Simulation summary

We ran r2SCAN+rVV10 on NaGe₃SbTe₅ in R3m (remark: with spin-orbit coupling) and found that its signed distance to the hull of all other phases (positive above) is 34 meV per atom.
When Ag₄Cl₅ in P1̄ is calculated with r2SCAN+rVV10, the ρλ along the worst axis is 129 ×10⁻¹⁶ Ω m².
When AlIrO₄ in Cmmm is calculated with r2SCAN, the position of the reflectivity dip is 700 nm and the dip reflectivity R_dip is 17 %.
When RaSrMnAmO₆ in F4̄3m is calculated with r2SCAN+U, the energy above the convex hull is 75 meV per atom, the ρ is 8.39 g/cm³ and the SOC-corrected formation energy is -2.813 eV atom⁻¹.
When D024 TiPd₃ in P6₃/mmc is calculated with RPBE, the formation energy from the elements is -0.63 eV atom⁻¹. Experiment gives it a formation enthalpy of -260 kJ/mol (powder, direct synthesis calorimetry).
We ran r2SCAN+U on La2MgVO6 in P21/c and found that its effective electron mass along c* is 2.6 mₑ, its b-axis electron effective mass is 4.8 mₑ and its effective mass of electrons along the crystallographic a axis is 4.9 mₑ.
When CuC3N3H4Cl in P-1 is calculated with r2SCAN+rVV10 and r2SCAN, the strongest IR peak position is 1195 cm-1, the absolute infrared intensity of the most intense band is 153 km/mol, the total intensity of the IR-active modes is 1015 km/mol and the highest LO frequency of the IR-active modes is 3260 cm-1.
We ran r2SCAN on ZrNiRhAu in Pmmm and found that its average Zr Bader charge is 1.76 e, its average Ni Bader charge is -0.19 e, its average Rh Bader charge is -0.69 e and its average Au Bader charge is -0.88 e.